Simulation summary

r2SCAN+U+rVV10 predicts that CoC8O4F4·4H2O [P-1] has a volume of 9.2 Å³ per atom. In experiments on it, the volume is 9.97 Å³/atom (293 K, diffraction).
r²SCAN predicts that V2O5 [C2/c] has a density of 2.96 g/cm³, an energy above competing phases of 36 meV/atom and a cohesive energy of 5.80 eV/atom. In the lab, V2O5 (Pmmn) shows a cohesive energy of 5.6292 eV per atom (0 K). In the lab, V2O5 (rhombic, Pmmn) shows a density of 3.357 g/cm³ (291 K).
PBEsol predicts that Al5N3PSb [R3m] has a volume of 14.6 Å³ per atom.
PBEsol gives HKPd [Cmcm] (remark: doubtful) a hole mass (harmonic mean over directions) of 1.063 m_e.
PBE+D3 predicts that PbSe2Ta [P-6m2] has a formation energy of -0.67 eV per atom.
r²SCAN predicts that AuMgZn4 [F-43m] has a permittivity at 633 nm (ε1) of -17 and a permittivity at 633 nm (ε2) of 45.
r2SCAN+rVV10 predicts that KPuBr6 [R-3] has a sizes of spin moments (with spin-orbit coupling, Pu) of 3.23 μB.
PET-OMAD-S (machine-learned potential) gives CdMg2Te4Zn [P-4m2] (ε_biax = +1% in the (110) plane) an energy relative to the unstrained cell of 0.789 meV/atom and a mean in-plane stress, positive in tension of 0.395 GPa.
MACE-MPA-0 (machine-learned potential) predicts that Al3Ca2MgNi4 [P-4m2] (remark: without LO-TO splitting) has a highest zone-center phonon frequency of 306 cm⁻¹.
r2SCAN+U gives the CsCuO (110) surface [Cmcm] a surface ionization energy of 2.05 eV.
r²SCAN predicts that Ag4S4Sb [Cmcm] has a field gradient Vzz (Sb) of -5.56 ×10²¹ V/m², a field gradient's asymmetry (Sb) of 0.86, a quadrupole coupling size (Sb) of 73.0 MHz and a highest NQR line (Sb) of 19.8 MHz.
HSE06 predicts that Au4Pd2Sr [I4/mmm] has a density of states within about 0.2 eV of the Fermi level of 0.242 states/eV per atom.
HSE06 gives Ag2Br6Mn [Pnnm] a theoretical gap of one spin of 4.29 eV.
r²SCAN gives Ba3SrTa2O9 [P-3m1] (-2% biaxial strain in the (0001) plane) an energy relative to the unstrained cell of 8.016 meV/atom and a mean in-plane stress, positive in tension of -4.209 GPa.
r²SCAN gives RbClO2 [Cmcm] an electron mass (along a) of 0.76 m_e, an electron mass (along b) of 1.2 m_e and an electron mass (along c) of 5.7 m_e.
rVV10 predicts that F5W [C2/c] (ε_biax = +2.4% in the (001) plane) has a lowest optical phonon at the zone centre (negative if imaginary) of 61.85 cm⁻¹.